First-principles data

[r²SCAN with HSE06 band edges] Ba4Zr3O10 (space group I4/mmm, #139), Ba self-interstitial (remark: further charges may be stable): no. of unpaired electrons for defect charge +2 = 0.00, no. of unpaired electrons for defect charge +1 = 1
[HSE06 with spin–orbit coupling] ZnBeS2 (space group Pmc21), holes: (PF/τ)_max (300 K, abs(S) ≥ 100 μV/K) = 4.6 ×10¹⁰ W/(m K² s), (PF/τ)_max (600 K, abs(S) ≥ 100 μV/K) = 21 ×10¹⁰ W/(m K² s)
[r²SCAN+DMFT at 600 K with a fixed double counting] V12Fe5B2 (space group Cmmm, #65), double counting: fixed, bands: r2scan, kelvin: 600: minimum of the magnetic-ion character at the VBM and at the CBM (DMFT, 0 if gapless or if the gap is set by a wide band) = 0.00 %
[r2SCAN] NbNi4As2 (space group P42/mnm): L* value = 76, colour parameter a* = 0.00, CIELAB yellow-blue coordinate b* = 3, C* = 3
[r2SCAN] Ti3FeRh2Al3 (space group P-62m, #189): θ_CW = 160 K
[r2SCAN] NiPtCuAl (space group F-43m, #216): L* value = 79, colour parameter a* = -3, CIELAB yellow-blue coordinate b* = 2, C* = 4
[r²SCAN and HSE06] Gd2WO6 (space group P2/c): wavenumber of the most intense infrared band = 338 1/cm, maximum IR mode intensity = 1513 km/mol, combined IR intensity of all vibrational modes = 9849 km/mol, largest ω_LO among the polar modes = 850 1/cm
[r²SCAN+rVV10] hexagonal erbium(10-10) on an orthorhombic dinickel silicide (100) substrate: separation work = 3.75 J/m^2, d_min (film–substrate) = 2.62 Å, contact potential difference (CPD) = -1.11 eV
[r2SCAN] CaPt2In5 (space group Immm, #71): computed band gap in the presence of spin-orbit coupling = 0.00 eV
[r²SCAN0] P-phase NaNbO3 (space group Pbcm), on the r2SCAN structure: computed minimum vertical gap between the valence and conduction bands = 4.94 eV; vs expt.: smallest direct gap 4.45 eV (295 K, spectroscopic ellipsometry)
[r²SCAN with spin–orbit coupling] Ba5TeSe4 (space group Immm): S_a (undoped, 900 K) = -656 uV/K, intrinsic b-axis thermopower at 900 K = -306 uV/K, undoped thermopower at 900 K with ∇T along c = -975 uV/K
[r²SCAN+rVV10] C16H16N2O3 (space group P-1, #2): NN H–N separation = 1.02 Å, NN C–H separation = 1.08 Å, NN C–O separation = 1.24 Å, NN C–N separation = 1.33 Å, C–C nearest-neighbor distance = 1.36 Å
[r²SCAN+rVV10] Rb2GaAlSe4 (space group Fddd): conduction-band effective mass = 0.66 m₀
[r²SCAN with HSE06 band edges] AgZn2GaO4 (space group I-42m, #121), Tb dopant on an Ag site, chemical potential limit: equilibrium with host decomposition phases (remark: further charges may be stable): energy of formation for net charge +2 with the electron chemical potential at the VBM = -0.66 eV, energy of formation for net charge +1 with the electron chemical potential at the VBM = 0.87 eV, energy of formation for net charge 0 with the electron chemical potential at the VBM = 2.49 eV
[HSE06+D3(BJ)] TiPt2S5Se (space group P3m1, #156): computed energy gap = 0.3 eV
[r2SCAN] Ba3CaPt2O9 (space group C2/c): volume = 15 Å³/atom
[r²SCAN+rVV10] K2BaHgAs2 (space group Pmc21, #26): principal component of the electric field gradient at the barium site = 12.2 ×10²¹ V/m², η of the EFG at Ba = 0.09, magnitude of e²qQ/h at the Ba site = 69.6 MHz, highest zero-field quadrupole resonance frequency of the Ba nuclei = 34.8 MHz
[r2SCAN] BaGa4Sb2O12 (space group I4/m, #87), calculated at 600 K: frequency at which the normalised accumulated lattice thermal conductivity reaches 50% = 59 1/cm, frequency at which the normalised accumulated lattice thermal conductivity reaches 90% = 216 1/cm
[HSE06] kesterite CZTSe (space group I-4, #82), Cr dopant on a Sn site, 12.5% Cr substitution (remark: doubtful: the k-mesh, or the interpolation on it, may be too coarse): computed largest E_g near the Fermi energy = 0.875 eV, computed E_LUMO − E_HOMO = 0.875 eV; vs expt.: undoped Cu2ZnSnSe4 (tetragonal (kesterite or stannite), I-4): band gap 0.95 eV (300 K, spectroscopic ellipsometry)
[HSE06] Zn3Sn5Ge2P6 (space group I-43m, #217): computed minimum vertical gap between the valence and conduction bands = 1.15 eV
[r2SCAN] ZrInAl (space group I41/amd, #141): bulk modulus B_0 = 100 GPa
[r2SCAN] ordered Ge0.875Si0.125 (space group Pm, #6), neutral Si-on-Ge antisite (site 6 of 7), simulation box of 32 atoms: computed largest E_g near the Fermi energy = 0.271 eV, computed E_LUMO − E_HOMO = 0.271 eV
[PBEsol] Ta3Cr (space group Pm-3n, #223): density of states N(E) averaged over approximately E_F ± 0.2 eV = 0.957 states/eV per atom, spin polarisation in the vicinity of the Fermi level = -16.51 %, maximum local spin moment = 1.331 μ_B
[PET-OMat-S (machine-learned potential)] Zn3Ga2 (space group P-3m1): volume = 19 Å³/atom
[r2SCAN] K2InPuF8 (space group I-4m2, #119): saturation magnetic polarisation J_s = 0.32 T
[r²SCAN with spin–orbit coupling] CaCd2Sb2 (space group P-3m1, #164), hole transport (remark: The undoped crystal's own electrons and holes change the coefficient by 10 μV/K or more up to 10¹⁸ per cm³ at 600 K and up to 10¹⁹ at 900 K, and the second set's often at heavier doping and lower temperature too. Those values, of which some even have their sign reversed, hang on the gap, and on giving electrons and holes the same relaxation time. r2SCAN usually makes a gap too narrow. HSE06 gives these bands a gap of 0.56 eV): thermoelectric power (TEP) at 900 K with doping of 1e+18 per cubic centimetre = -91 uV/K, thermoelectric power (TEP) at 900 K with doping of 1e+19 per cubic centimetre = 180 uV/K, thermoelectric power (TEP) at 900 K with doping of 1e+20 per cubic centimetre = 182 uV/K
[r²SCAN with spin–orbit coupling] BiAsO4 (space group I41/a), electrons: (S²σ/τ)_max at T = 300 K = 14 ×10¹⁰ W/(m K² s), (S²σ/τ)_max at T = 600 K = 33 ×10¹⁰ W/(m K² s), (S²σ/τ)_max at T = 900 K = 46 ×10¹⁰ W/(m K² s)
[r²SCAN+rVV10] CePuCl5 (space group P21/m, #11): volume = 27 Å³/atom
[HSE06] NaLi2InCl6 (space group R3, #146): computed energy gap = 5.1 eV
[r²SCAN+rVV10] Na2HgOCl2 (space group Cmcm, #63): energy above hull (E_hull) = 89 meV atom⁻¹, cohesive energy per atom = 2.91 eV per atom, volumetric mass density = 3.93 g cm⁻³, heat of formation with spin-orbit effects included = -1.494 eV per atom
[r2SCAN] ordered Sr3.5Ca0.5PtO6 (space group R32, #155), (02-21)-oriented surface, terminated by O (out of Sr2O2), with O and Sr beneath, from the bulk band edges: surface EA = 1.7 eV
[r²SCAN+rVV10] Sr6PtSb2 (space group P-62m): Pt 5d orbital occupancy per atom = 9.5, normalized first moment of the occupied Pt 5d projected density of states about E_F = -2.71 eV, Sb 5s orbital occupancy per atom = 1.8, normalized first moment of the occupied Sb 5s projected density of states about E_F = -9.29 eV, Sb 5p orbital occupancy per atom = 5.0, normalized first moment of the occupied Sb 5p projected density of states about E_F = -2.48 eV